1. CoCuAl5 [R3m]: PBEsol+DMFT electronic heat capacity coefficient γ 11.424 mJ/(mol K²)
2. orthorhombic Ir2Co4Ni [Imm2]: PBEsol+DMFT electronic heat capacity coefficient γ 80.85 mJ/(mol K²)
3. monoclinic Y2Ir2Si2C [C2/m]: r²SCAN energy above hull 93 meV/atom, cohesive energy 6.54 eV/atom, states at Fermi level 0.40 per eV per atom, unenhanced Sommerfeld coefficient 6.65 mJ/(mol K²), density 8.95 g/cm³, formation energy with spin-orbit coupling -0.901 eV/atom
4. AgBiNiTe3 [Pnma]: r2SCAN+rVV10 energy above hull 84 meV/atom, cohesive energy 3.15 eV/atom, states at Fermi level 0.22 per eV per atom, unenhanced Sommerfeld coefficient 3.12 mJ/(mol K²), density 8.11 g/cm³, formation energy with spin-orbit coupling -0.100 eV/atom
5. CaGe3 [I4/mmm]: r²SCAN superconducting gap 1.2 meV, gap spread 22 %, London penetration depth 58 nm, coherence length 66 nm, Sommerfeld coefficient with phonon enhancement 6.5 mJ/(K² mol of formula units), states of both spins at Fermi level 0.35 per eV per atom [experiment: Sommerfeld coefficient = 6.32 mJ/(mol K²) (from the heat capacity)]
6. monoclinic Ca2Ni3Ga9 [C2/c]: r²SCAN energy above hull 46 meV/atom, cohesive energy 3.57 eV/atom, states at Fermi level 0.17 per eV per atom, unenhanced Sommerfeld coefficient 5.7 mJ/(mol K²), density 6.65 g/cm³
7. monoclinic NiAl2Cl8 [C2/c]: r2SCAN+U+rVV10 isochoric heat capacity (50 K) 80 J/(mol K), isochoric heat capacity (100 K) 154 J/(mol K), isochoric heat capacity (200 K) 219 J/(mol K), isochoric heat capacity (298 K) 244 J/(mol K), isochoric heat capacity (600 K) 266 J/(mol K), isochoric heat capacity (1000 K) 272 J/(mol K)
8. cubic TiTa3C4 [Pm-3m]: r²SCAN isochoric heat capacity (50 K) 25.6 J/(mol K), isochoric heat capacity (100 K) 64.0 J/(mol K), isochoric heat capacity (200 K) 112.8 J/(mol K), isochoric heat capacity (298 K) 144.8 J/(mol K), isochoric heat capacity (600 K) 182.4 J/(mol K), isochoric heat capacity (1000 K) 192.8 J/(mol K)
9. trigonal IrCo4Ag3 [P3m1], (11-20) facet, 4.0 Å thin film: PBEsol+DMFT electronic heat capacity coefficient γ 211.12 mJ/(mol K²)
10. monoclinic Sr4Ca3Zn2 [C2/m]: r²SCAN energy above hull 42 meV/atom, cohesive energy 1.89 eV/atom, states at Fermi level 0.77 per eV per atom, unenhanced Sommerfeld coefficient 16.29 mJ/(mol K²), density 2.66 g/cm³
11. monoclinic NiAgSe3 [C2/m]: PBEsol+DMFT electronic heat capacity coefficient γ 5.370 mJ/(mol K²)
12. rhombohedral InZr3F15 [R-3c]: r²SCAN isochoric heat capacity (50 K) 59 J/(mol K), isochoric heat capacity (100 K) 173 J/(mol K), isochoric heat capacity (200 K) 327 J/(mol K), isochoric heat capacity (298 K) 393 J/(mol K), isochoric heat capacity (600 K) 450 J/(mol K), isochoric heat capacity (1000 K) 466 J/(mol K)
13. paraelectric SbSI: r2SCAN+rVV10 isochoric heat capacity (50 K) 34.8 J/(mol K), isochoric heat capacity (100 K) 54.0 J/(mol K), isochoric heat capacity (200 K) 67.5 J/(mol K), isochoric heat capacity (298 K) 71.1 J/(mol K), isochoric heat capacity (600 K) 73.8 J/(mol K), isochoric heat capacity (1000 K) 74.4 J/(mol K) [experiment: SbSI (phase not stated): heat capacity = 85.5 J/(mol K) (polycrystal, 297.95 K)]
14. Y2B3C2 [Cmmm]: r²SCAN vibrational entropy (50 K) 4.2 J/(mol K), vibrational entropy (100 K) 21.7 J/(mol K), vibrational entropy (200 K) 66.5 J/(mol K), vibrational entropy (298 K) 108.5 J/(mol K), vibrational entropy (600 K) 204.4 J/(mol K), vibrational entropy (1000 K) 286.3 J/(mol K)
15. tetragonal Ca2NiO3F [P4/nmm]: PBEsol+DMFT electronic heat capacity coefficient γ 51.212 mJ/(mol K²)
16. Al30.4Mg14.3O45.9N9.4 glass: r2SCAN+rVV10 (remark: a learned potential made the glass) vibrational entropy at 300 K 1.68 k_B per atom, zero-point energy 86.9 meV/atom
17. hexagonal Ni3Pt [P6_3/mmc]: PBEsol+DMFT electronic heat capacity coefficient γ 42.64 mJ/(mol K²)
18. Co2In3 [P-3m1]: PBEsol+DMFT electronic heat capacity coefficient γ 24.100 mJ/(mol K²)
19. BaLa2Ni4Ga2 [C2/m]: r²SCAN energy above hull 68 meV/atom, cohesive energy 4.19 eV/atom, states at Fermi level 0.69 per eV per atom, unenhanced Sommerfeld coefficient 14.58 mJ/(mol K²), density 7.11 g/cm³
20. tetragonal HfCrSi [P4/nmm]: r²SCAN energy above hull 0.0 meV/atom, cohesive energy 5.45 eV/atom, states at Fermi level 0.41 per eV per atom, unenhanced Sommerfeld coefficient 2.88 mJ/(mol K²), density 8.94 g/cm³, formation energy with spin-orbit coupling -0.610 eV/atom
21. VPd3 [Pm-3m]: PBEsol+DMFT electronic heat capacity coefficient γ 73.52 mJ/(mol K²)
22. tantalum-titanium-boron glass (49 at.% Ta, 34 at.% Ti and 17 at.% B): r²SCAN (remark: a learned potential made the glass) vibrational entropy at 300 K 3.78 k_B per atom, zero-point energy 40.2 meV/atom
23. orthorhombic TaNi2 [Fmmm]: PBEsol+DMFT electronic heat capacity coefficient γ 3.336 mJ/(mol K²)
24. trigonal CoAuIn3 [P3m1]: PBEsol+DMFT electronic heat capacity coefficient γ 4.765 mJ/(mol K²)
25. tetragonal YCo2B2C [I4/mmm]: PBEsol+DMFT electronic heat capacity coefficient γ 14.166 mJ/(mol K²)
26. Fe2RhIr [P4/mmm]: r²SCAN energy above hull 6 meV/atom, cohesive energy 5.68 eV/atom, states at Fermi level 0.25 per eV per atom, unenhanced Sommerfeld coefficient 2.40 mJ/(mol K²), density 12.7 g/cm³, formation energy with spin-orbit coupling -0.205 eV/atom
27. orthorhombic Ba3NiO4 [Pmmm]: r2SCAN+U, harmonic, at constant volume harmonic heat capacity at 298 K by r2SCAN+U 176.8 J/(mol K)
28. orthorhombic CoPtO4 [Fdd2]: r2SCAN+U energy above hull 34 meV/atom, states at Fermi level 0.23 per eV per atom, unenhanced Sommerfeld coefficient 3.18 mJ/(mol K²), density 8.96 g/cm³, formation energy with spin-orbit coupling -0.855 eV/atom
29. Nb3Pd [Pm-3n]: r²SCAN lowest optical phonon at the zone centre (negative if imaginary) 78.36 cm⁻¹, mean linear thermal expansion coefficient at 300 K 6.646 10⁻⁶/K, mean Grüneisen parameter at 300 K 1.665, heat capacity at constant pressure at 300 K 99.28 J/(mol K), entropy at 298.15 K 143.40 J/(mol K)
30. cubic NbWMn4 [F-43m]: r²SCAN energy above hull 104 meV/atom, cohesive energy 4.47 eV/atom, states at Fermi level 1.18 per eV per atom, unenhanced Sommerfeld coefficient 16.74 mJ/(mol K²), density 9.77 g/cm³, formation energy with spin-orbit coupling 0.082 eV/atom
31. rhombohedral Sc3Ni4Zn [R-3m]: r²SCAN energy above hull 82 meV/atom, cohesive energy 4.43 eV/atom, states at Fermi level 0.66 per eV per atom, unenhanced Sommerfeld coefficient 12.48 mJ/(mol K²), density 6.23 g/cm³
32. monoclinic Th4GeTe4 [C2/m]: r2SCAN+rVV10 energy above hull 4 meV/atom, cohesive energy 5.69 eV/atom, states at Fermi level 0.43 per eV per atom, unenhanced Sommerfeld coefficient 9.00 mJ/(mol K²), density 8.43 g/cm³, formation energy with spin-orbit coupling -1.302 eV/atom